DFT results

We ran r²SCAN on CoMnN2 (No. 115) and found that its enthalpy of formation is -0.24 eV/atom. We ran r²SCAN on Li2PdSn2 (No. 141) and found that its hyperbolic bandwidth is 0.00 eV, its chroma C* is 22, its L* is 74, its a* is 16, its yellowness (b*) is 15 and its minimum plasma energy over polarizations is 5.14 eV. When Ga2AlPSb2 (No. 119) is calculated with GGA-PBEsol (remark: without LO-TO splitting), the highest phonon wavenumber at q = 0 (without LO–TO splitting) is 352 cm-1. When ordered Ge0.3Si0.7 (No. 8) (-2% (100) biaxial strain) is calculated with GGA-PBE, the electron band mass is 0.28 mₑ. We ran r²SCAN on Na2CoH5 (No. 107) and found that its enthalpy of formation is -0.11 eV/atom. We ran GGA-PBEsol on gamma-CuCl and found that its lattice constant a is 5.296 Å, its density is 4.427 g/cm^3, its average nearest-neighbor distance ⟨d_NN⟩ is 2.293 Å and its average distance between Cl and its 4 nearest neighbours is 2.293 Å. Measurements on CuCl (F-43m) find a = 5.41 Å (zincblende (B3), 298 K) and a density of 4.136 g/cm³ (nantokite, synthetic). When ordered Hf0.4Ti0.6N (No. 166) is calculated with GGA-PBE, the lattice constant a is 3.099 Å, the lattice parameter c is 37.74 Å, the density is 9.059 g/cm^3, the average nearest-neighbor distance ⟨d_NN⟩ is 2.178 Å, the shortest center-to-vertex distance in the Ti coordination polyhedron is 2.151 Å and the d_max from Ti to its first coordination shell is 2.171 Å. When Mg(O2)2 (No. 33) is calculated with r²SCAN+rVV10, the max. atomic moment is 0.35 μ_B, the magnetic polarization J is 0.00 T and the energy advantage of parallel spin alignment over the best alternative arrangement is -4.7 meV per magnetic atom. When RbEuCl3 (No. 62) is calculated with r²SCAN, the magnetization M is 1.40 Bohr magnetons per atom. When ScTiN2 (No. 166) is calculated with isotropic Eliashberg theory in r²SCAN, the T_c obtained from the isotropic Eliashberg equations with the r²SCAN functional is 1.9 K. We ran r²SCAN's bands with HSE06's correction to the gap (without spin-orbit coupling) on ZnCN2 (I-4m2) (temperature: 300, carriers: electrons, doping: 19) and found that its calculated E_CBM − E_VBM of the bands used is 4.27 eV. We ran r²SCAN+rVV10 on zincblende CdTe (No. 216) and found that its atomic volume is 34.6 Å³/atom. In experiments on CdTe (F-43m), the volume is 34.01 Å³/atom (diffraction). We ran GGA-PBE on HfTaSi (No. 129) and found that its calculated band-gap energy is 0.00 eV. We ran r²SCAN+rVV10 on MoKrI3 (P63/mmc) and found that its max. atomic moment is 2.12 μ_B, its magnetic polarization J is 0.00 T and its energy advantage of parallel spin alignment over the best alternative arrangement is -183 meV per magnetic atom. When Li3Sb (Fm-3m) is calculated with GW (G0W0@LDA), the calculated direct band gap is 3.191 eV. Experiment gives Li3Sb (Fm-3m) a smallest direct gap of 3.1 eV (film, optical). We ran r²SCAN+rVV10 on CsMnFeSe3 (No. 40) and found that its atomic volume is 28.3 Å³/atom.